Calculated properties

[r²SCAN] NiS2 in P63mc: theoretical band gap = 0.00 eV [experiment: NiS2 (pyrite, Pa-3): band gap 0.3 eV]
[HSE] KLiZrCl6 in P-31c: theoretical band gap = 5.16 eV
[TM] ordered Hg₀.₂₅Mg₀.₇₅Te₀.₅Se₀.₅ in Amm2, orthorhombic: theoretical band gap = 1.12 eV
[HSE] BaS₄Sn₃ in Pm, monoclinic: theoretical band gap = 1.26 eV
[r²SCAN] Fe₂Mo₄Si₅ in Ibam, orthorhombic: theoretical band gap = 0.00 eV
[HSE] Pt3Al in Cmmm: theoretical band gap = 0.00 eV
[HSE] Hf4Ni in I4/m, at 6 GPa: theoretical band gap = 0.00 eV
[HSE] K3Yb(BO3)2 in Pnnm: theoretical band gap = 4.18 eV
[HSE] Ru₃V(111) surface in Pm3̄m, cubic, 13.0 Å thick layer: theoretical band gap = 0.00 eV
[r2SCAN+U] CsFeO₂ in Cc, monoclinic: theoretical band gap = 3.70 eV
[HSE] Mn₆O₂₄P₇ in P2₁/m, monoclinic: theoretical band gap = 0.00 eV
[HSE] Ti3Ru3Ir2PtSn3 in Imm2: theoretical band gap = 0.00 eV
[r²SCAN] Cs3RhH6 in Fm-3m: theoretical band gap = 3.12 eV
[HSE] FSe in P1, triclinic: theoretical band gap = 2.80 eV
[HSE] NaO₅PTc in P321, trigonal: theoretical band gap = 2.91 eV
[HSE] Mo₂Ni₆Ru₃W in C2/m, monoclinic, -1.2% (001) biaxial strain: theoretical band gap = 0.00 eV
[HSE] Co₁₀FeMn₄Si₅ in R3̄m, rhombohedral: theoretical band gap = 0.00 eV
[AM05] orthorhombic B₂Os: theoretical band gap = 0.00 eV [experiment: band gap 0 eV (a metal, no gap)]
[HSE] N₂OZr₆ in Pnnm, orthorhombic: theoretical band gap = 0.00 eV
[GW (G₀W₀@r2SCAN)] ordered Mg₀.₅Cd₀.₅Te in Cm, monoclinic: theoretical band gap = 2.84 eV
[GGA-PBEsol] pyrochlore Sc2Si2O7 in Fd-3m: theoretical band gap = 3.81 eV
[r²SCAN] TiGa3Si2 in P4/mbm: theoretical band gap = 0.00 eV
[r²SCAN] Co4Ir5 in Immm: theoretical band gap = 0.00 eV
[HSE] IrKS₂ in R3̄m, rhombohedral: theoretical band gap = 2.33 eV